Computed values

ordered GaTe$_{0.5}$Se$_{0.5}$, sheet, untwisted bilayer, Se facing a hollow of the other layer / GLLB-SC / theoretical minimum direct band gap 1.627 eV
Ba2ScHO3 (space group I4mm) / HSE06 hybrid DFT / theoretical band gap E$_{g}$ 5.01 eV
BaSi (barium monosilicide) (space group Cmcm, #63) / PET-OMAD-S (machine-learned potential) / atomic volume 30.2 A^3/atom; vs experiment: volume 30.97 Å³/atom (diffraction)
Al2Ti2O7 (space group C2/m) / r2SCAN meta-GGA / E$_{form}$ -3.26 eV per atom
RbReN$_{3}$Cl$_{5}$ (space group P-1, #2) / r²SCAN+rVV10 / atomic volume 23.1 A^3/atom
TiCl$_{2}$ (titanium(II) chloride) (space group Fm-3m, #225) / SevenNet-l3i5 (machine-learned potential) / atomic volume 21.0 A^3/atom
KHg$_{2}$ScO$_{4}$ (space group C2/m, #12) / HSE06 hybrid DFT / theoretical band gap E$_{g}$ 3.20 eV
CdSiSe2S (space group C2/m) / r²SCAN with independent particles and HSE06's gap, where absorption reaches 1 per μm (remark: 0.39 eV above the gap) / absorption onset (α = 1 μm⁻¹) 3.54 eV
LiSr$_{2}$Rh (space group Fm-3m, #225), wavelength: 633, thickness: 10 / DFT (PBEsol) / fraction of incident solar radiation absorbed by a flat surface 42 % / T$_{vis}$ (daylight, 10 nm thick film) 36 % / width of the hyperbolic energy window 0.00 eV / difference in reflectivity between polarization directions at a wavelength of 633 nm 0 points / volume-normalized absorption cross-section of a small spherical particle in water, averaged over λ = 400–700 nm 33.3 μm² per μm³ / volume-normalized absorption cross-section of a small spherical particle in water, averaged over λ = 700–1350 nm 6.3 μm² per μm³
Th3C2N (space group P-3m1) / anisotropic Eliashberg theory in PBEsol / critical temperature within the anisotropic Migdal–Eliashberg formalism 10.4 K
CsPb$_{2}$InSe$_{4}$ (space group Cmcm, #63) / r²SCAN+rVV10 / ρ$_{calc}$ 6.26 g/cc / atomization energy per atom 3.38 eV per atom
α-germanium(II) telluride / rev-vdW-DF2 / E$_{form}$ -0.10 eV per atom; vs experiment: formation enthalpy -0.174 eV/atom
Gd$_{2}$CrS$_{4}$ (space group I-42d, #122) / DFT (PBE) / ρ$_{calc}$ 4.75 g/cc / energy above the convex hull of competing phases 101 meV per atom / atomization energy per atom 4.97 eV per atom
ordered Hf$_{0.5}$Ti$_{0.5}$C (space group R-3m, #166), (10-10) slab, 5.5 Å thick layer / DFT (PBEsol) / electron work function 4.01 eV
face-centered cubic palladium, +1.12% [110]/[001] shear strain / DFT (PBEsol) / resistivity ρ at 300 K 8.3 uOhm cm; vs experiment: unstrained Pd (fcc, Fm-3m): resistivity 10.2 μΩ cm (298 K)
Zr$_{2}$AlSi (space group Amm2, #38) / DFT (PBE) / E$_{form}$ -0.73 eV per atom
GaAuPdSn (space group P3m1, #156) / DFT (PBEsol) / E$_{form}$ -0.35 eV per atom
Li3Ni3TeO8 (space group R-3m), -2.4% biaxial strain in the (0001) plane, other dimensions held / DFT (PBEsol) / theoretical band gap E$_{g}$ 0.00 eV
RaAgO$_{2}$ (space group Cmcm, #63) / r²SCAN+rVV10 / E$_{form}$ -1.51 eV per atom
K2PdI4 (space group P4/mmm) / r²SCAN with spin-orbit coupling / r²SCAN spin-splitting energy ΔE at the CBM 0.000 meV / VB-edge spin splitting Δ$_{v}$ from r2SCAN 0.000 meV / coefficient of the k-linear term in the conduction-band-edge spin splitting calculated with r2SCAN 0.00 eV Å / linear-in-k spin-splitting parameter of the valence band edge from r²SCAN 0.00 eV Å / valley splitting energy at the top of the valence band with the r2SCAN meta-GGA 0.000 meV
ScHS$_{2}$ (space group Cmc2$_{1}$, #36) / r²SCAN+rVV10 / E$_{form}$ -1.42 eV per atom
ZrSiC$_{2}$ (space group P3m1, #156) / DFT (PBEsol) / atomic volume 13.2 A^3/atom
MnFeO$_{3}$ (space group C2, #5) / PBE+U / ρ$_{calc}$ 4.98 g/cc; vs experiment: MnFeO3 (bixbyite, Ia-3): density 4.945 g/cm³
HoMg$_{3}$Au$_{4}$ (space group Im-3m, #229) / vdW-DF3-opt2 (remark: 4f moments left out) / magnetic moment per atom 0.00 μB/atom
Nd3SbO7 (space group Cmcm) / r²SCANh / atomic volume 14.5 A^3/atom
TiBr2 (space group Fm-3m) / DFT (PBEsol) / wavenumber of the lowest-lying optical phonon at the Brillouin zone centre (negative if imaginary) 153.8 cm⁻¹
SrV$_{2}$O$_{6}$ (strontium metavanadate) (space group Cmc2$_{1}$, #36) / r2SCAN meta-GGA / magnetic moment per atom 0.00 μB/atom
Ca$_{2}$VN$_{3}$ (space group Cmc2$_{1}$, #36) / DFT (PBE) / theoretical direct band gap 1.93 eV
OsS$_{2}$ (osmium(IV) sulfide) (space group Pnnm, #58) / PBE0 / theoretical minimum direct band gap 1.751 eV
LuSbO4 (space group Cmmm) / HSE06 hybrid DFT / theoretical direct band gap 3.20 eV
La$_{2}$PdNiSi$_{4}$ (space group Amm2, #38) / PET-OMat-S (machine-learned potential) / wavenumber of the lowest-lying optical phonon at the Brillouin zone centre (negative if imaginary) 47.65 cm⁻¹
CoSc$_{7}$I$_{12}$ (space group R-3, #148) / r2SCAN meta-GGA / ρ$_{calc}$ 4.66 g/cc / energy above the convex hull of competing phases -20 meV per atom / atomization energy per atom 3.66 eV per atom